[r2SCAN] ordered WGe0.75Si1.25 (space group Cm), ε_biax = +1.2% in the (010) plane: volume = 14.3 Å³ per atom
[MACE-MPA-0 (machine-learned potential)] ordered Ga0.8Al0.2As (space group I-4): volume = 23.6 Å³ per atom
[r2SCAN] lithium neptunium molybdenum oxide (LiNp2MoO8) (space group Cmmm): volume = 13.3 Å³ per atom
[MACE-MPA-0 (machine-learned potential)] intermetallic TiMnRhPb (space group F-43m): volume = 16.5 Å³ per atom
[HSE06] sodium lithium sulfide (NaLi2S9) (space group Imm2): volume = 21.1 Å³ per atom
[SevenNet-0+D3(BJ) (machine-learned potential)] As2S2Se (space group R3m), ε_biax = -0.5% in the (0001) plane: volume = 21.0 Å³ per atom
[r2SCAN] ordered In0.5Al0.5P0.5Sb0.5 (space group Pmm2): volume = 27.3 Å³ per atom
[PET-OMat-S (machine-learned potential)] intermetallic WMoRuNi (space group P-1): volume = 14.0 Å³ per atom
[r2SCAN] Zr8O3N2 (space group C2/m): volume = 14.8 Å³ per atom
[rev-vdW-DF2] ZnSe (space group Fm-3m): volume = 19.0 Å³ per atom; vs measured: ZnSe (F-43m): volume = 22.76 Å³/atom (diffraction)
[LAK] Al2Zn11Mg10Si21P44 (space group C2): volume = 20.3 Å³ per atom
[r2SCAN+rVV10] Cs2CdBr4 (dicesium cadmium tetrabromide) (space group Pnma): volume = 39.3 Å³ per atom; vs measured: volume = 40.60 Å³/atom (diffraction)
[r2SCAN+rVV10] intermetallic Ba2Bi (space group Pnma): volume = 43.3 Å³ per atom
[r2SCAN] YxBi1−xF3 (x = 0.25) (space group Pnma), random alloy: volume = 13.0 Å³ per atom
[r2SCAN+rVV10] cesium gold neptunium telluride (Cs2Au2NpTe4) (space group C2/m): volume = 36.7 Å³ per atom
[rVV10] C18H12N2O2 (space group C2), at a pressure of 4 GPa: volume = 8.3 Å³ per atom
[r2SCAN] intermetallic TiMoSn4 (space group I4/mcm): volume = 21.7 Å³ per atom
[r2SCAN] Al4N3P (space group Cm): volume = 12.6 Å³ per atom
[r2SCAN] Zr3CoSi3 (space group Pnma): volume = 16.4 Å³ per atom
[r2SCAN+SOC] CuMo4GeC2 (space group P-6m2): volume = 13.0 Å³ per atom
[HISS] beta-zirconium monosilicide (space group Cmcm), -3% strain applied along the [001] axis: volume = 17.1 Å³ per atom; vs measured: unstrained ZrSi (Cmcm): volume = 17.49 Å³/atom (diffraction)
[PET-OMat-S (machine-learned potential)] tetragonal InTe (space group I4/mcm): volume = 33.8 Å³ per atom; vs measured: InTe (Fm-3m): volume = 29.22 Å³/atom (diffraction)
[r2SCAN] ScSiO2N (space group C2/m): volume = 10.7 Å³ per atom
[r2SCAN] hafnium tantalum lead boride (HfTa3PbB4) (space group Cmcm): volume = 13.6 Å³ per atom
[r2SCAN+rVV10] barium mercury sulfide (BaHgS2) (space group Pmc2_1): volume = 27.8 Å³ per atom; vs measured: volume = 27.86 Å³/atom (296 K, diffraction)
[r2SCAN+rVV10] ordered LiBaSb0.5P0.5 (space group P-6m2): volume = 28.5 Å³ per atom
[r2SCAN] intermetallic Y2ScMg (space group P4/mmm): volume = 28.6 Å³ per atom
[r2SCAN] Zr4C2O (space group C2/m): volume = 14.5 Å³ per atom
[PET-OMAD-S (machine-learned potential)] LiCuGa2Se4 (space group I-42m), +0.5% uniaxial strain along [100]: volume = 22.0 Å³ per atom
[PBEsol] Li2MgSiSe4 (space group I-42m): volume = 23.1 Å³ per atom
[rVV10] CsSCN (cesium thiocyanate) (space group Pnma): volume = 25.4 Å³ per atom; vs measured: volume = 26.31 Å³/atom (diffraction)
[SevenNet-0 (machine-learned potential)] LaO (lanthanum monoxide) (space group I-43m): volume = 26.6 Å³ per atom